Simulation summary

* ZnBeGe$_{2}$As$_{4}$ (space group I-4), $\mathrm{C_{As}}$ center: r2SCAN with HSE06 band edges (0/-) CTL above the VBM 0.03 eV, (0/-) CTL below the CBM 1.28 eV
* Ga$_{7}$AuBa$_{2}$ (space group P4mm): r²SCAN bulk modulus 58 GPa
* V$_{2}$CaB$_{6}$ (space group Immm): r²SCAN plasma energy 3.73 eV, √⟨v_F²⟩ 3.95 ×10⁵ m/s, product of resistivity and mean free path 15.3 ×10⁻¹⁶ Ω m², lowest plasma frequency ω$_{p}$ 3.62 eV, highest plasma frequency ω$_{p}$ in any direction 3.93 eV, figure of merit ρλ along the optimal transport axis 14.4 ×10⁻¹⁶ Ω m²
* Ca2LaRuO6 (space group P-1): r2SCAN shifted to the HSE06 gap theoretical onset energy in excess of the band gap E$_{g}$ 0.32 eV, threshold energy for direct absorption of 10 per micrometer 3.14 eV, direct absorption coefficient at 589 nm 0.00 per μm, limiting efficiency of a 0.5-micrometre-thick solar cell based on the direct absorption spectrum 5.6 %
* LaYCu2O2Se2 (space group P4mm), electrons: r2SCAN + SOC thermoelectric power (TEP) at 600 K with doping of 1e+18 per cubic centimetre -460 μV K⁻¹, thermoelectric power (TEP) at 600 K with doping of 1e+19 per cubic centimetre -270 μV K⁻¹, thermoelectric power (TEP) at 600 K with doping of 1e+20 per cubic centimetre -135 μV K⁻¹, thermoelectric power (TEP) at 600 K with doping of 1e+21 per cubic centimetre -90 μV K⁻¹
* Co$_{70}$Hf$_{15}$Si$_{15}$ metallic glass (at.%): r²SCAN (remark: a learned potential made the glass) density 9.686 g/cm3, energy of formation ΔE$_{f}$ -0.176 eV per atom
* cubic TaC (100)/tetragonal Cr$_{5}$B$_{3}$ (112): r2SCAN+rVV10 ideal work of separation (W$_{sep}$) 3.74 J/m², shortest interatomic distance across the interface 1.66 Å, CPD -1.37 eV
* RuSnFeO$_{6}$ (space group P4$_{2}$nm): r2SCAN+U main component V$_{zz}$ of the EFG tensor at Fe 2.30 ×10²¹ V/m², Fe quadrupolar asymmetry parameter η$_{Q}$ 0.15, main component V$_{zz}$ of the EFG tensor at Sn 4.41 ×10²¹ V/m², Sn quadrupolar asymmetry parameter η$_{Q}$ 0.54, main component V$_{zz}$ of the EFG tensor at Ru 3.97 ×10²¹ V/m², Ru quadrupolar asymmetry parameter η$_{Q}$ 0.36
* Rh$_{4}$MnSc$_{3}$ (space group R-3m): r²SCAN spectral reflectance R(λ) at 450 nm 38 %, spectral reflectance R(λ) at 550 nm 48 %, spectral reflectance R(λ) at 633 nm 57 %, spectral reflectance R(λ) at 650 nm 59 %
* Al$_{2}$Ru (space group Fddd), -3% biaxial strain in the (001) plane, other dimensions held: r²SCAN E$_{strain}$ 37.21 meV per atom, direction-averaged in-plane stress σ$_{ip}$ (positive for tension) -15.68 GPa
* Gd5In3 (space group I4/mcm): r²SCAN density 8.04 g/cm3
* WAlO4 (space group C2/m), +1% biaxial strain in the (010) plane: r²SCAN volume per atom 10.0 Å3/atom; vs experimental value: unstrained WAlO4 (C2/m): volume 9.78 Å³/atom (diffraction)
* GaAlO3 (space group R32), Al migration by the vacancy mechanism, charge: 3, path: the easiest that leads in all three directions: r2SCAN on a learned potential's paths migration barrier E$_{m}$ for 3D percolation 1.99 eV
* Ni$_{2}$TlS$_{2}$ (space group I4/mmm): r2SCAN+DMFT at 600 K with a fixed double counting, paramagnetic charge gap of the paramagnetic DMFT solution 0.0 eV, maximum DMFT instantaneous local moment √⟨m_z²⟩ 1.06 μ_B, largest long-lived local moment along one axis in paramagnetic DMFT 0.22 μ_B; vs experimental value: band gap 0 eV (ThCr2Si2-type tetragonal, metallic, no gap)
* anatase TiO2 (space group I41/amd), +3% shear strain between [100] and [001]: r²SCAN E$_{strain}$ 1.622 meV per atom, τ$_{shear}$ 1.523 GPa
* YF$_{3}$ (yttrium trifluoride), migration of the H interstitial, orthorhombic, 1+ charge state: r²SCAN (remark: this method missed its lab check) E$_{m}$ in the (0 1 0) plane 0.41 eV
* V$_{2}$CSb (space group R-3m): r²SCAN unscreened free-carrier plasma energy ħω_p 4.02 eV, minimum Drude plasma frequency over polarization directions 1.76 eV, lowest volume plasmon energy E$_{p}$ 17.45 eV, plasmonic figure of merit −ε′/ε″ at 633 nm 0.35, α$_{s}$ (opaque sample) 38 %, visible light transmittance of a 10 nm film 24 %
* Zn$_{2}$TeS (space group Cm): HSE theoretical direct band gap 2.10 eV, theoretical energy gap including spin-orbit interaction 1.99 eV, theoretical spin-orbit-corrected direct band-gap energy 1.99 eV; vs experimental value: ZnS0.5Te0.5 (alloy): band gap 2.36 eV
* AuPdLaCa (space group F-43m): GGA-PBEsol electron-phonon resistivity at 300 K 25.3 μΩ cm
* AlGa$_{3}$P$_{4}$ (311) surface (space group P-43m): r2SCAN+rVV10 γ$_{surf}$ 1.33 J/m²
* Sn$_{2}$Pt$_{7}$Ba$_{3}$ (space group R-3m): r²SCAN main component V$_{zz}$ of the EFG tensor at Sn -12.5 ×10²¹ V/m², Sn quadrupolar asymmetry parameter η$_{Q}$ 0.00
* GaPd (space group P2$_{1}$3): HSEsol formation energy per atom -0.84 eV per atom; vs experimental value: formation enthalpy -143.2 kJ/mol, or -0.7421 eV/atom (powder, direct synthesis calorimetry)
* rock-salt HfN (space group Fm-3m), dilute Fe solute: r²SCAN (remark: it replaces Hf; with a chemical potential of -1.16 eV for the replaced atom) solution enthalpy referenced to the pure solute element 1.72 eV
* Mn$_{6}$BGe$_{2}$ (space group P-62m): LDA average DOS within approximately ±0.4 eV of the Fermi level 1.168 states/eV per atom, electron spin polarization in an energy window around E$_{F}$ 4.83 %, maximum site-projected spin moment 2.584 μ_B